Simulation summary

DFT (r2SCAN) run on Li1 Sn1 (space group P2/m, no. 10) finished: calculated band gap E_g = 0.00 eV [expt.: band gap 0 eV (metallic, no gap)]
hybrid DFT (HSE06) run on Au1 F6 Sr2 (space group Cmce, no. 64) finished: calculated band gap E_g = 3.07 eV
DFT (r2SCAN) run on B3 F12 Pu1 (space group P63/m, no. 176) finished: calculated band gap E_g = 1.01 eV
WC run on Mg1 O2 Zn1 (space group R3m, no. 160) finished: calculated band gap E_g = 1.72 eV [expt.: Mg1 O2 Zn1 (alloy, P63mc): band gap 4.5 eV (film)]
hybrid DFT (HSE06) run on Mg1 P2 S2 Si2 (space group Fdd2, no. 43) finished: calculated band gap E_g = 2.54 eV
hybrid DFT (HSE06) run on Al5 As4 In2 Sb3 (space group R3m, no. 160) finished: calculated band gap E_g = 0.43 eV
HSE06 with spin-orbit coupling run on Cl2 Hg1 (space group Pnma, no. 62), using the r2SCAN-rVV10 relaxed structure finished: calculated band gap E_g = 4.12 eV [expt.: band gap 4.4 eV]
hybrid DFT (HSE06) run on C17H14FIO2S (space group P-1, no. 2) finished: calculated band gap E_g = 3.51 eV